Computed values

Compound, Space group, Case, Functional, Remark, Result, observed
H2SI2, "P21/c, No. 14", -, r2SCAN+rVV10, -, atomization energy per atom 2.23 eV per atom; volumetric mass density 3.65 g/cm³; formation energy with SOC -0.100 eV per atom, -
CuAsTe2, C2/m, -, r2SCAN+rVV10, -, volumetric mass density 6.04 g/cm³; atomization energy per atom 3.02 eV per atom, -
Bi2Ag4O5, "Pnna, No. 52", "(100)-oriented surface, top layer O, then Ag, from the bulk band edges", DFT (r2SCAN), -, CBM depth below vacuum 4.23 eV, -
SnCdAsP, "Cc, No. 9", -, r2SCAN+rVV10, -, mean onsite force constant of the cadmium atoms 92 N/m; mean onsite force constant of the tin atoms 174 N/m; mean onsite force constant of the arsenic atoms 149 N/m; mean onsite force constant of the phosphorus atoms 157 N/m, -
NiCo3As3S5, R3, -, DFT (r2SCAN), -, "ω_p 1.84 eV; Fermi-surface rms average of v_F 2.57 ×10⁵ m/s; interconnect figure of merit ρλ 41.9 ×10⁻¹⁶ Ω m²; ħω_p,min 1.82 eV; maximum plasma frequency 1.86 eV; ρλ product along the best axis 41.0 ×10⁻¹⁶ Ω m²", -
In2RuLa8, "C2/m, No. 12", -, DFT (r2SCAN), -, principal EFG component V_zz at the Ru site 12.0 ×10²¹ V/m²; Ru-site field-gradient asymmetry parameter 0.71; magnitude of the Ru quadrupole coupling constant 134 MHz; highest ν_NQR(Ru) 37.1 MHz; principal EFG component V_zz at the In site 5.13 ×10²¹ V/m²; In-site field-gradient asymmetry parameter 0.99, -
FeInB2O6, "R-3, No. 148", -, HISS, not the ground state, calculated largest spacing between adjacent energy levels near the Fermi level 4.597 eV; calculated energy gap between occupied and unoccupied states 4.597 eV; maximum spin magnetic moment on a single atom 4.313 Bohr magnetons, -
Mn3OF5, "C2/m, No. 12", -, r2SCAN+U, -, formation enthalpy -2.75 eV per atom, -
trigonal tellurium, -, r2SCAN+rVV10 optimized structure, HISS, -, calculated smallest valence-to-conduction band separation at the same k-point 0.86 eV, band gap = 0.33 eV (0 K)
CsK3Cl4, Cmmm, -, DFT (PBEsol), -, min. optical phonon freq. at Γ (imag. as negative) 45.81 cm⁻¹; ε_∞ (isotropic average) 2.426; directionally averaged long-wavelength refractive index 1.558, -
a-Ti0.4Nb0.11Bi0.08Te0.41O2.02, -, -, r2SCAN+rVV10, a learned potential made the glass, mean Born effective charge of bismuth 4.37 e; mean Born effective charge of niobium 6.32 e; mean Born effective charge of oxygen -2.46 e; mean Born effective charge of tellurium 4.42 e; mean Born effective charge of titanium 5.26 e, -
Ca3NTe, "Pm-3m, No. 221", -, DFT (r2SCAN), -, calculated VBM–CBM gap 0.00 eV, -
tungsten diselenide, "P-6m2, No. 187", -, r2SCAN and r2SCAN+rVV10, signs depend on the cell's orientation, ionic contribution to the Pockels coefficient r22 -0.03 pm/V, -
gallium niobate, "C2/m, No. 12", substitutional Gd on the Nb site, r2SCAN with HSE06 band edges, 4f levels left out, (2−/1−) level relative to the valence band maximum 2.62 eV; (2−/1−) level's depth below the conduction band minimum 2.50 eV, -
InPtSr, "Pnma, No. 62", dilute limit of Cu doping, DFT (r2SCAN), it replaces Pt; with a chemical potential of -1.48 eV for the replaced atom, solution energy relative to the elemental solute 0.26 eV, -
Fm-3m NdS(100) on R3m MoS2(0001), -, -, r2SCAN+rVV10, -, shortest distance across the interface 2.88 Å; interfacial dipole shift -2.27 eV, -
CdMg2SeS2, "Cmc21, No. 36", -, DFT (r2SCAN), -, hole Fröhlich mass 1.7 m0; Fröhlich-model mass m* of conduction electrons 0.25 m0, -
Cs2ZrI6O18, "R-3, No. 148", -, DFT (r2SCAN), -, V/N 17.8 Å^3/atom, volume = 17.35 Å³/atom (diffraction)
La3BiTe2, P-3m1, -, r2SCAN+rVV10, -, electronic DOS at the Fermi energy 0.53 per eV per atom, -
In5Mg12Ba2, "R-3m, No. 166", -, DFT (r2SCAN), -, ε_2^inter(3 eV) 7.8; ε_2^inter(5 eV) 1.9, -
AuGdOS, "P2221, No. 17", -, DFT (r2SCAN), -, energy above the ground-state hull 84 meV atom⁻¹; atomization energy per atom 5.41 eV per atom; volumetric mass density 7.64 g/cm³; formation energy with SOC -2.088 eV per atom, -
Ni4AlAs3, P-6m2, -, r2SCAN+DMFT at 600 K with a fixed double counting, -, magnetic-ion contribution to the states at the poorer edge of the DMFT gap (0 if there is no gap or a wide band sets it) 0.00 %, -
C8H6BrNS, "P212121, No. 19", -, r2SCAN+rVV10, -, valence-band separation E_v1 − E_v2 0.00 eV, -
Al5PtPdBa, "Imm2, No. 44", -, DFT (r2SCAN), -, mean net atomic charge of Ba from Bader analysis 1.20 e; mean net atomic charge of Pd from Bader analysis -3.45 e; mean net atomic charge of Pt from Bader analysis -4.16 e; mean net atomic charge of Al from Bader analysis 1.28 e, -
ZrCo2Pd, P4/mmm, -, r2SCAN+SOC, -, Co orbital moment for magnetization along the c axis 0.068 Bohr magnetons; Pd orbital moment for magnetization along the c axis 0.002 Bohr magnetons; orbital moment μ_L of Co for spins parallel to the a axis 0.056 Bohr magnetons; orbital moment μ_L of Pd for spins parallel to the a axis 0.005 Bohr magnetons, -
IrHf3N, "Cmcm, No. 63", -, DFT (r2SCAN), "metallic, and in good metals electrons carry most of the heat", B/G ratio 2.03; v_l 4.70 km s⁻¹; transverse acoustic velocity 2.56 km s⁻¹; average elastic wave velocity v_m 2.86 km s⁻¹; Debye temperature θ_D 335 K; minimum lattice thermal conductivity 0.85 W/m·K, -
manganese ferrocyanide, "P-31m, No. 162", -, DFT (r2SCAN), -, average Mn vibrational frequency ω_av 162 cm⁻¹; average Fe vibrational frequency ω_av 367 cm⁻¹; average C vibrational frequency ω_av 744 cm⁻¹; average N vibrational frequency ω_av 557 cm⁻¹, -
GaAl5As6, Pmm2, -, GFN1-xTB (tight binding), -, V/N 22.0 Å^3/atom, -
CsZrPS5, P-1, -, r2SCAN+rVV10, -, m_e* at 2° from b 0.72 m0; electron effective mass at 14° from the c axis 15 m0; electron mass in a direction 6° away from the perpendicular to the b–c plane 39 m0, -
CoLiP2O7, "P21, No. 4", -, r2SCAN+U, -, average electron effective mass 6.60 m0, -
SrSnI4, C2/m, -, r2SCAN+SOC, -, valence-band spin-splitting energy 0.00 meV; coefficient α of the SOC-induced valence-band spin splitting 0.00 eV Å; conduction-electron spin splitting 0.00 meV; conduction-band spin-splitting coefficient α 0.00 eV Å, -
La3Zn2Ge, P-3m1, -, DFT (r2SCAN), -, 5d-projected electron count per La site in the occupied bands 2.4; La 5d-band center vs. E_F (occupied states) -1.69 eV; 4f-projected electron count per La site in the occupied bands 0.2; La 4f-band center vs. E_F (occupied states) -1.02 eV; 3d-projected electron count per Zn site in the occupied bands 9.9; Zn 3d-band center vs. E_F (occupied states) -7.16 eV, -